First-principles data

Crystal; Symmetry; System; Functional; Atomic volume [Å^3/atom]; measured
Au7Zn2Ga2; Imm2; -; DFT-r2SCAN; 16.8; -
Te4Bi3AsSe2; Cm; -; PET-OMat-S+D3(BJ) (machine-learned potential); 30.3; -
Ni2O2·H2O; P-1; -; r2SCAN+U+rVV10; 8.1; -
Ba2NdSbO6; Fm-3m; -; DFT-r2SCAN; 15.9; volume 15.59 Å³/atom (diffraction)
Lu2In2GaN5; R-3m; -; MACE-MPA-0 (machine-learned potential); 12.3; -
Mg2YSi2; P4/mmm; +1.6% biaxial strain in the (001) plane; DFT-HSE06; 20.7; -
ZnMoN2; P-6m2; -; DFT-r2SCAN; 9.9; -
LiGaI3; P21/m; -; r2SCAN+rVV10; 33.6; volume 34.32 Å³/atom (diffraction)
Sn3Se4; R-3m; -; HSE06+D3; 25.1; -
Zr2MoPd; Fm-3m; -; DFT-r2SCAN; 18.3; -
CaAg2SiSe4; I222; -; DFT-r2SCAN; 24.5; -
Zn2Ti3O8; P-4; -; DFT-r2SCAN; 14.9; -
RbUSe2F; P21/m; -; r2SCAN+rVV10; 29.3; -
Ni3PdPt4Sn4; Cm; -; DFT-r2SCAN; 16.5; -
Y4Fe3Ga16; P4/mmm; -; DFT-r2SCAN; 17.6; -
TmAgP2Se6; P-31c; -; r2SCAN+rVV10; 25.1; -
PbMgSe2; Pmmn; -; rev-vdW-DF2; 29.0; -
CsTlSe4; Cm; -; r2SCAN+rVV10; 31.4; -
Ni2GeS3; Cc; -; DFT-r2SCAN; 17.1; -
HfTiNiW3; R3m; -; PET-OMat-S (machine-learned potential); 16.8; -
rhombohedral double perovskite Ba2BiTaO6; -; at 6 GPa; DFT-PBEsol; 15.0; -
Bi2Sb2SSeTe4; Cm; +2% uniaxial strain along [001]; MACE-MPA-0+D3(BJ) (machine-learned potential); 30.4; -
Sr2NiH4; I4/mmm; -; SevenNet-l3i5+D3(BJ) (machine-learned potential); 13.8; -
Ba122; I4/mmm; -; DFT-r2SCAN; 21.5; volume 20.43 Å³/atom (293 K, diffraction)